Calculations on the (114) surface of tetragonal Al2AuCuTe4 (I-42m) with r2SCAN (remark: perhaps lowered by a distortion) yield a γ_surf of 0.3 J/m².
With r2SCAN, we obtain for rhombohedral GaIn12Mg6 (R-3) a ρλ product along the least favorable axis of 13.3 ×10⁻¹⁶ Ω m².
With OFR2, we obtain for monoclinic CoAuNa2O4 (Cm) a magnetization M of 0.0 μ_B/atom.
Calculations on orthorhombic InY3S6 (Pnnm) (at 300 K) with r2SCAN yield a median mean free path of heat carriers of 7.6 nm, a median velocity of the phonons responsible for heat conduction of 2.2 km s⁻¹ and a median lifetime of the phonons responsible for heat conduction of 3.5 ps.
With r2SCAN, we obtain for rhombohedral AgGa3B4O12 (R32) a Vzz(Ag) of 7.84 ×10²¹ V/m², a silver electric field gradient (EFG) asymmetry parameter of 0.00, a Vzz(Ga) of -1.25 ×10²¹ V/m², a gallium electric field gradient (EFG) asymmetry parameter of 0.96, a magnitude of the Ga quadrupole coupling constant of 5.16 MHz and a Ga NQR frequency ν_NQR (highest line) of 2.95 MHz.
Calculations on GdNbO4 (C2/c) with r2SCAN yield a hole effective mass at 15° from the normal to the ab plane of 1.3 m_0, a mh at 15° to [100] of 2.2 m_0 and a b-axis hole mass mh,b of 6.9 m_0.
When CuBS2 (I-42d) is measured, the optical gap is 3.61 eV (at an unstated temperature, by diffuse reflectance, on a powder). Calculations on CuBS2 (Pna21) with DD-RSH-CAM with spin-orbit coupling yield a computed band-gap energy of 3.7 eV.
Calculations on tetragonal RuNiCa2Si2 (P-4m2) with r2SCAN yield an absorptive part of the interband relative permittivity at 3 eV of 9.2 and an absorptive part of the interband relative permittivity at 5 eV of 6.2.
With r2SCAN+rVV10, we obtain for Y3Ge5 (011) deposited on CrN (100) (remark: this method failed a lab check: work of separation) a W_sep of 1.49 J/m².
With r2SCAN, we obtain for rhombohedral Sc8CTe3S3 (R-3m) a computed band-gap energy of 0.0 eV.
Calculations on rhombohedral SnRh2Ba (R-3m) (-0.75% uniaxial strain along [0001]) with PET-OMAD-S (machine-learned potential) yield a mean atomic volume of 24 A^3/atom.
Calculations on orthorhombic CdHgSe2 (Pmn2_1) with r2SCAN with spin–orbit coupling (remark: The undoped crystal's own electrons and holes change the coefficient by 10 μV/K or more up to 10¹⁸ per cm³ at 300 K, up to 10¹⁹ at 600 K and up to 10²⁰ at 900 K, and the second set's often at heavier doping and lower temperature too. Those values, of which some even have their sign reversed, hang on the gap, and on giving electrons and holes the same relaxation time. r2SCAN usually makes a gap too narrow. HSE06 gives these bands a gap of 0.56 eV) yield a conductivity-to-relaxation-time ratio (undoped, a direction, 300 K) of 0.12 ×10¹⁸ per Ω m s, a conductivity-to-relaxation-time ratio (undoped, a direction, 600 K) of 0.72 ×10¹⁸ per Ω m s, a conductivity-to-relaxation-time ratio (undoped, a direction, 900 K) of 1.7 ×10¹⁸ per Ω m s, an undoped conductivity σ along lattice vector b divided by scattering time τ at 300 K of 0.10 ×10¹⁸ per Ω m s, an undoped conductivity σ along lattice vector b divided by scattering time τ at 600 K of 0.64 ×10¹⁸ per Ω m s and an undoped conductivity σ along lattice vector b divided by scattering time τ at 900 K of 1.5 ×10¹⁸ per Ω m s.
With r2SCAN+rVV10 with HSE06 band edges, we obtain for N on the Te site (NTe) in tetragonal GaMg2AgTe4 (I-42m) (in the growth that favours it most) (remark: further charges may be stable) a formation energy (charge -1, Fermi level at VBM) of 3.27 eV.
Calculations on tetragonal In5CrMg (P4/mmm) with r2SCAN yield an absorptive part of the interband relative permittivity at 0.5 eV of 108, an absorptive part of the interband relative permittivity at 0.75 eV of 84, an absorptive part of the interband relative permittivity at 1 eV of 64, an absorptive part of the interband relative permittivity at 1.25 eV of 48, an absorptive part of the interband relative permittivity at 1.5 eV of 37 and an absorptive part of the interband relative permittivity at 2 eV of 24.
Calculations on Ba4P2S (I-42d) with r2SCAN+rVV10 yield a mean atomic volume of 32 A^3/atom.
With r2SCAN+rVV10, we obtain for non-crystalline Ta0.65Sc0.35O2.15 (remark: a learned potential made the glass) a mass density ρm of 6.79 g/cm3.
With r2SCAN+U, we obtain for monoclinic Co3BiO8 (P2_1) an electron effective mass m* of 16.00 m_0.
With r2SCAN, we obtain for Ti3VMo (C2/m) a Ti 3d partial density of states at the Fermi level per eV per Ti atom of 1.07, a V 3d partial density of states at the Fermi level per eV per V atom of 0.82 and a Mo 4d partial density of states at the Fermi level per eV per Mo atom of 0.64.
Calculations on cubic WZr (Fd-3m) with HSE06 yield an E_f of 0.2 eV atom⁻¹.
Calculations on orthorhombic GaLa2Ge (Amm2) with r2SCAN yield a number of electrons in occupied 4p states per Ga atom of 2.1, a centre of gravity of the occupied Ga 4p states with respect to the Fermi energy of -1.76 eV, a number of electrons in occupied 4s states per Ge atom of 1.3, a centre of gravity of the occupied Ge 4s states with respect to the Fermi energy of -8.22 eV, a number of electrons in occupied 4p states per Ge atom of 2.9 and a centre of gravity of the occupied Ge 4p states with respect to the Fermi energy of -2.08 eV.
Calculations on MgZn2HgSeTe3 (Pm) with GAM yield a hole conductivity effective mass (directional harmonic mean) of 0.523 m_0, a Voigt–Reuss–Hill shear modulus of 16.88 GPa, a Hill-averaged Young's modulus of 43.30 GPa, a maximum zone-centre vibrational frequency of the computational cell of 235.8 cm^-1, a formation energy referenced to the Pmm2 phases of MgZn3SeTe3 and MgHg3SeTe3 of 4.753 meV/atom and a Poisson's ratio from the Hill-averaged bulk and shear moduli of 0.283.
With r2SCAN, we obtain for the (31-1) surface of monoclinic Hf3Ca2O8 (C2/m) (terminated by O over O and HfO, from the bulk band edges) a surface ionization potential (IP) of 6.8 eV.
In the lab, BaPtCl6 (phase not stated) shows a formation enthalpy of -284.9 kcal/mol (298 K). With r2SCAN+rVV10, we obtain for BaPtCl6 (R-3m) a ΔE_hull of 38 meV/atom, a cohesive energy of 3.59 eV atom⁻¹, a crystallographic density Dx of 4.48 g/cm3 and a spin-orbit-corrected formation energy per atom of -1.571 eV atom⁻¹.
Calculations on rhombohedral Zn15Ag2Sc2 (R-3m) with r2SCAN yield an absorptive part of the interband relative permittivity at 0.5 eV of 129, an absorptive part of the interband relative permittivity at 0.75 eV of 59, an absorptive part of the interband relative permittivity at 1 eV of 39, an absorptive part of the interband relative permittivity at 1.25 eV of 26, an absorptive part of the interband relative permittivity at 1.5 eV of 20 and an absorptive part of the interband relative permittivity at 2 eV of 20.